As measured, CaSi2O5 (C2/c) has a bulk modulus of 178.2 GPa (single crystal, single-crystal X-ray diffraction to 5.9 GPa). At the r²SCAN level, CaSi$_2$O$_5$ (#2) shows a dω_max/dP of 5.1 cm-1/GPa, a mode Grüneisen parameter of the highest-frequency phonon of 0.56, a lowest mode Grüneisen parameter γ$_i$, excluding modes below 50 cm-1 of -0.08 and a bulk modulus B of 118 GPa.

According to r²SCAN, LaOS (#64) has a dω_max/dP of 4.7 cm-1/GPa, a mode Grüneisen parameter of the highest-frequency phonon of 0.86, a lowest mode Grüneisen parameter γ$_i$, excluding modes below 50 cm-1 of 0.56 and a bulk modulus B of 93 GPa.

At the r²SCAN level, L12 Fe3Ga (Pm-3m) shows a dω_max/dP of 3.3 cm-1/GPa, a mode Grüneisen parameter of the highest-frequency phonon of 1.86, a lowest mode Grüneisen parameter γ$_i$, excluding modes below 50 cm-1 of 1.58 and a bulk modulus B of 173 GPa.

At the r²SCAN level, SrCu2O3 (Cmmm) shows a dω_max/dP of 4.0 cm-1/GPa, a mode Grüneisen parameter of the highest-frequency phonon of 0.59, a lowest mode Grüneisen parameter γ$_i$, excluding modes below 50 cm-1 of -0.5 and a bulk modulus B of 90 GPa.

At the r²SCAN level, ordered Mg$_{0.75}$Zn$_{0.25}$O (#221) shows a dω_max/dP of 3.8 cm-1/GPa, a mode Grüneisen parameter of the highest-frequency phonon of 1.23, a lowest mode Grüneisen parameter γ$_i$, excluding modes below 50 cm-1 of 0.63 and a bulk modulus B of 173 GPa.

According to r²SCAN+rVV10, Cu2CdSnTe4 (I-42m) has a dω_max/dP of 5.3 cm-1/GPa, a mode Grüneisen parameter of the highest-frequency phonon of 1.43, a lowest mode Grüneisen parameter γ$_i$, excluding modes below 50 cm-1 of -0.6 and a bulk modulus B of 52 GPa.

When Al2Ca3Si3O12 (Ia-3d) is measured, the bulk modulus is 169 GPa (garnet, 298 K, adiabatic). According to r²SCAN, Al$_2$Ca$_3$Si$_3$O$_{12}$ (#230) has a dω_max/dP of 4.8 cm-1/GPa, a mode Grüneisen parameter of the highest-frequency phonon of 0.81, a lowest mode Grüneisen parameter γ$_i$, excluding modes below 50 cm-1 of 0.49 and a bulk modulus B of 171 GPa.

According to r²SCAN, double perovskite DySr$_2$SbO$_6$ has a dω_max/dP of 6.5 cm-1/GPa, a mode Grüneisen parameter of the highest-frequency phonon of 1.28, a lowest mode Grüneisen parameter γ$_i$, excluding modes below 50 cm-1 of 0.4 and a bulk modulus B of 148 GPa.

According to r²SCAN, ordered Hg$_{0.5}$Zn$_{0.5}$S (#115) has a dω_max/dP of 6.3 cm-1/GPa, a mode Grüneisen parameter of the highest-frequency phonon of 1.42, a lowest mode Grüneisen parameter γ$_i$, excluding modes below 50 cm-1 of 1.42 and a bulk modulus B of 68 GPa.

In experiments on MnCaO3 (Pnma), the bulk modulus is 195 GPa (orthorhombic perovskite, 300 K, synchrotron powder XRD in diamond anvil cell). At the r²SCAN+U level, orthorhombic MnCaO$_3$ shows a dω_max/dP of 7.3 cm-1/GPa, a mode Grüneisen parameter of the highest-frequency phonon of 1.85, a lowest mode Grüneisen parameter γ$_i$, excluding modes below 50 cm-1 of 0.82 and a bulk modulus B of 194 GPa.

At the r²SCAN level, CsO$_2$ (#12) shows a dω_max/dP of 5.7 cm-1/GPa, a mode Grüneisen parameter of the highest-frequency phonon of 0.09, a lowest mode Grüneisen parameter γ$_i$, excluding modes below 50 cm-1 of 0.09 and a bulk modulus B of 20 GPa.

At the r²SCAN+U level, Y2VO5 (P212121) shows a dω_max/dP of 1.8 cm-1/GPa, a mode Grüneisen parameter of the highest-frequency phonon of 0.35, a lowest mode Grüneisen parameter γ$_i$, excluding modes below 50 cm-1 of -1.4 and a bulk modulus B of 155 GPa.

According to r²SCAN, beta-Al2TiO5 (Cmcm) has a dω_max/dP of 5.0 cm-1/GPa, a mode Grüneisen parameter of the highest-frequency phonon of 1.13, a lowest mode Grüneisen parameter γ$_i$, excluding modes below 50 cm-1 of -1.48 and a bulk modulus B of 200 GPa.

According to r²SCAN, Li$_7$RbSi$_2$O$_8$ (#12) has a dω_max/dP of 4.2 cm-1/GPa, a mode Grüneisen parameter of the highest-frequency phonon of 0.31 and a bulk modulus B of 69 GPa.

According to r²SCAN, Co2Al5 (P63/mmc) has a dω_max/dP of 4.4 cm-1/GPa, a mode Grüneisen parameter of the highest-frequency phonon of 1.29, a lowest mode Grüneisen parameter γ$_i$, excluding modes below 50 cm-1 of 0.77 and a bulk modulus B of 138 GPa.

At the r²SCAN+U level, cubic perovskite TiLaO$_3$ shows a dω_max/dP of 6.9 cm-1/GPa, a mode Grüneisen parameter of the highest-frequency phonon of 2.07, a lowest mode Grüneisen parameter γ$_i$, excluding modes below 50 cm-1 of 0.76 and a bulk modulus B of 189 GPa.

According to r²SCAN, AlScCO (#166) has a dω_max/dP of 5.6 cm-1/GPa, a mode Grüneisen parameter of the highest-frequency phonon of 1.37, a lowest mode Grüneisen parameter γ$_i$, excluding modes below 50 cm-1 of 0.7 and a bulk modulus B of 185 GPa.

According to r²SCAN, tetragonal Nb$_4$N$_3$ has a dω_max/dP of 3.7 cm-1/GPa, a mode Grüneisen parameter of the highest-frequency phonon of 1.84, a lowest mode Grüneisen parameter γ$_i$, excluding modes below 50 cm-1 of 1.0 and a bulk modulus B of 300 GPa.

At the r²SCAN+rVV10 level, Nb$_2$Cs$_5$S$_4$Br$_9$ (#71) shows a dω_max/dP of 3.5 cm-1/GPa, a mode Grüneisen parameter of the highest-frequency phonon of 0.10, a lowest mode Grüneisen parameter γ$_i$, excluding modes below 50 cm-1 of 0.02 and a bulk modulus B of 16 GPa.

According to r²SCAN, Pt$_5$Pa (#216) has a dω_max/dP of 2.5 cm-1/GPa, a mode Grüneisen parameter of the highest-frequency phonon of 2.18, a lowest mode Grüneisen parameter γ$_i$, excluding modes below 50 cm-1 of 2.18 and a bulk modulus B of 238 GPa.

According to r²SCAN+rVV10, ErNa$_3$Cl$_6$ (#14) has a dω_max/dP of 7.2 cm-1/GPa, a mode Grüneisen parameter of the highest-frequency phonon of 0.64, a lowest mode Grüneisen parameter γ$_i$, excluding modes below 50 cm-1 of 0.0 and a bulk modulus B of 25 GPa.

At the r²SCAN+U level, VZr$_2$NaF$_{11}$ (#12) shows a dω_max/dP of 7.9 cm-1/GPa, a mode Grüneisen parameter of the highest-frequency phonon of 0.92, a lowest mode Grüneisen parameter γ$_i$, excluding modes below 50 cm-1 of -4.2 and a bulk modulus B of 73 GPa.

Experimentally, Li2O (Pnma) has a bulk modulus of 188 GPa (anti-cottunite). According to r²SCAN, anticotunnite Li$_2$O has a dω_max/dP of 6.8 cm-1/GPa, a mode Grüneisen parameter of the highest-frequency phonon of 0.80, a lowest mode Grüneisen parameter γ$_i$, excluding modes below 50 cm-1 of 0.21 and a bulk modulus B of 80 GPa.

When Sc2O3 (Ia-3) is measured, the bulk modulus is 154 GPa. At the r²SCAN level, Gd2S3-type Sc2O3 (Pnma) shows a dω_max/dP of 3.9 cm-1/GPa, a mode Grüneisen parameter of the highest-frequency phonon of 1.00, a lowest mode Grüneisen parameter γ$_i$, excluding modes below 50 cm-1 of 0.38 and a bulk modulus B of 175 GPa.